Cd3ZrSe2Cl6 (P2) / HSE06+D3 / volume per atom: 27 A^3/atom
MgMnI$_4$ (R$\bar{3}$m, #166) / r²SCAN+rVV10, averaged at 300 K / mean hole effective mass m$_h$*: 1.38 m₀
NaMgAs (P4/nmm, #129), +2% biaxial strain in the (001) plane, other dimensions held / HSE06@PBE / calculated lowest direct band-gap energy E$_{dir}$: 1.599 eV
GaN: GaN with 3 F added and 1 Ga removed, in charge state +1, structure 62a7cd / PBEsol / total energy change from the initial state: 0.27 eV
Zr$_2$OsPtSb$_2$ (P$\bar{4}$m2, #115) / r²SCAN+rVV10 / m*$_{DOS}$,e: 2.33 m₀ / lightest principal electron mass: 0.74 m₀ / m*$_e$ along the heaviest axis: 1.40 m₀ / interband spacing to the next-higher band at the electron band edge: 0.29 eV / m*$_{DOS}$,h: 0.84 m₀ / effective hole mass m$_h$* along the direction of smallest mass: 0.43 m₀
ZrTi$_3$O$_8$ (C222, #21), +0.8% biaxial strain in the (010) plane / PET-MAD-S 1.6+D3(BJ) (machine-learned potential) / strain-induced change in total energy: 1.336 meV per atom / direction-averaged in-plane stress σ$_{ip}$ (positive for tension): 2.204 GPa
VFe$_2$B$_2$ (P$\bar{4}$m2, #115) / DFT-r2SCAN / ΔH$_f$: -0.5 eV atom⁻¹
ilmenite-type lithium niobate / vdW-DF-cx / calculated lowest direct band-gap energy E$_{dir}$: 3.908 eV; vs measured: LiNbO3 (R3c): smallest direct gap = 3.8 eV (single crystal, optical absorption)
Ru2Rh (P-3m1) / DFT-r2SCAN / intrinsic resistivity at 300 K: 9 μΩ-cm
pyrite-type palladium diarsenide / PET-OMAD-S (machine-learned potential) / Voigt–Reuss–Hill shear modulus: 55.04 GPa / VRH Young's modulus: 143.1 GPa / C11: 214.9 GPa / C12: 71.16 GPa / C44: 45.99 GPa / Poisson's ratio from the Hill-averaged bulk and shear moduli: 0.300
tetragonal rutile tin dioxide, (001) surface, 8.0 Å film / PW91 / calculated energy gap: 0.6 eV; vs measured: bulk SnO2 (rutile, P42/mnm): band gap = 3.8 eV (powder, UV-vis-NIR diffuse reflectance)
Cs2AlH3 (Cmcm) / DFT-r2SCAN / net magnetic moment μ: 0.0 Bohr magnetons per atom
Zr$_2$TiNbN$_4$ (C2/m, #12), (010) surface, 6.3 Å film / DFT-PBE / vacuum work function: 3.1 eV
Ba$_4$Al$_2$Hf$_2$O$_{11}$ (Cm, #8) / DFT-r2SCAN / ΔH$_f$: -3.4 eV atom⁻¹
half-Heusler YNiSb / PET-OMat-S (machine-learned potential) (remark: doubtful) / mean κ$_{lat}$ (T = 300 K): 8.083 W/mK / orientation-averaged phonon thermal conductivity at room temperature for isotopically pure material: 8.308 W/mK; vs measured: thermal conductivity = 2.3 W/(m K) (300 K, lattice part)
RuCoSi (F$\bar{4}$3m, #216) / DFT-PBEsol / lowest zone-centre optic mode frequency (negative when imaginary): 244.2 cm-1